Simulation summary

According to HISS, NiGa [Cmcm] (on the lattice of NbGa) has a computed E_gap of 0.00 eV.
According to PET-OMat-S (machine-learned potential), Co2RhAl3 [Cmmm] has a lowest zone-center optical phonon frequency (negative if imaginary) of 140.8 cm⁻¹.
According to r2SCAN+rVV10, KEuZnTe3 [Cmcm] has a heat of formation of -1.15 eV atom⁻¹.
According to r2SCAN meta-GGA, Mn6GaGe [P-6m2] has a G of 64 GPa.
According to r2SCAN meta-GGA, KUO2(SO4)(OH)·H2O [P2_1/c] has an EFG tensor eigenvalue Vzz for S of 2.05 ×10²¹ V/m², an asymmetry parameter of the electric field gradient at S of 0.95, an unsigned quadrupole coupling constant (QCC) of S of 3.44 MHz and a frequency of the uppermost S NQR line of 1.96 MHz.
At the r2SCAN+U level, Y2ZnMnO6 [P2_1/c] (for T = 300 K) shows a lattice heat conductivity of 5.0 W m⁻¹ K⁻¹, a lattice thermal conductivity κl in the absence of isotopic disorder of 5.1 W m⁻¹ K⁻¹, a lattice thermal conductivity κL for 100 nm grains of 3.6 W m⁻¹ K⁻¹, a lattice thermal diffusivity of 1.7 mm²/s, an isochoric heat capacity Cv of 2.94 MJ/(m³ K) and a heat-capacity-weighted mean anharmonic linewidth relative to frequency (%) of 2.2.
According to r2SCAN meta-GGA, Sr3Ca2Mg4 [P-3m1] has a bulk modulus of 20 GPa.
According to r2SCAN meta-GGA, cubic SiP2 has a room-temperature resistivity of 21.0 μΩ·cm.
At the r2SCAN meta-GGA level, Mg3Au2Zn7 [R-3m] shows a volume-normalised absorption cross-section of a small spherical particle in water over 400–700 nm of 9.1 μm²/μm³ and a volume-normalised absorption cross-section of a small spherical particle in water over 700–1350 nm of 2.2 μm²/μm³.
According to r2SCAN meta-GGA, Y5Zn2Sb [I4/mcm] has an unscreened free-electron (Drude) plasma energy of 1.80 eV, a smallest eigenvalue of the unscreened plasma frequency tensor of 1.74 eV, a first (lowest) plasmon energy of 13.29 eV, a plasmonic quality factor −ε1/ε2 at 633 nm of 0.21, an opaque-surface solar absorptance α_sol of 46 % and a visible light transmission (VLT) through a 10 nm film of 41 %.
At the r2SCAN meta-GGA level, Sr6AuZn [I4/mmm] shows an Au 5d orbital occupancy per atom of 9.9, a mean energy of the filled gold 5d states measured from the Fermi level of -4.39 eV, a Zn 3d orbital occupancy per atom of 10 and a mean energy of the filled zinc 3d states measured from the Fermi level of -7.25 eV.
According to SevenNet-l3i5 (machine-learned potential), Pb4SSeTe2 [P3m1] has a C11 of 35.11 GPa, a C12 of 42.32 GPa, a C13 of 9.46 GPa, a C33 of 62.39 GPa and a C44 of 9.31 GPa.
At the r2SCAN meta-GGA level, La2FeIr3P4 [P-4m2] shows a logarithmic volume derivative of the magnetic moment of 1.24 and a bulk modulus (K) of 158 GPa.
At the r2SCAN+rVV10 with HSE06 band edges level, monolayer MoSSe (Se side down) in contact with TiN(100) (remark: this method failed a lab check: a barrier's change between two contacts, against spectra) shows an electron Schottky barrier of 0.267 eV and a hole Schottky barrier of 1.68 eV.
At the r2SCAN meta-GGA level, LaGdCu2O2S2 [P4mm] shows a convex hull distance ΔE_hull of 15 meV atom⁻¹, an E_coh of 5.65 eV atom⁻¹ and a ρ of 6.66 g/cc.
According to r2SCAN+rVV10, LiVS2 [P6_3/mmc] has a volume per atom of 14.9 Å³/atom. Experiment gives LiVS2 (P-3m1) a volume of 15.19 Å³/atom (diffraction).
According to r2SCAN meta-GGA, Sr2Pd3Sb2 [C2/m] has an average Bader volume per Sr atom of 19.6 Å^3, an average Bader volume per Pd atom of 24.1 Å^3 and an average Bader volume per Sb atom of 28.6 Å^3.
At the PBE0-1/3 level, NaTbTe2 [R-3m] shows a highest spin moment of any atom of 5.929 μB.
At the r2SCAN meta-GGA level, the (001) facet of Mg6Ir [Cmcm] (top layer a half layer of Mg, then Mg) shows a direction-averaged surface stress (tensile positive) of 1.4 N/m.
At the r2SCAN+rVV10 level, cubic antiperovskite Mg3PN shows a bulk modulus of 101 GPa.
At the HSEsol level, a (110)-oriented film of Au2Al (approx. thickness 8 Å, Ga instead of the outermost Al) shows a computed E_gap of 0.00 eV.
At the r2SCAN+rVV10 level, amorphous 70.1HfO2–13Y2O3–16.9ZrO2 (mol%) (remark: a learned potential made the glass) shows a mass density of 7.919 g/cc, an E of 139.003 GPa, an average cation coordination of 6.447, an average nearest-neighbor bond length of 2.157 Å and a formation energy per atom of -3.762 eV atom⁻¹.
According to r2SCAN meta-GGA, Ag8InGa2 [C2/m] has a C46 of -3.8 GPa.
According to HSE06 with spin–orbit coupling, free carriers (electrons) in tetragonal SiS2 [I-42d] has a peak relaxation-time-normalized power factor at 300 K with S at least 100 μV K⁻¹ in absolute value of 7.3 ×10¹⁰ W/(m K² s) and a peak relaxation-time-normalized power factor at 600 K with S at least 100 μV K⁻¹ in absolute value of 34 ×10¹⁰ W/(m K² s).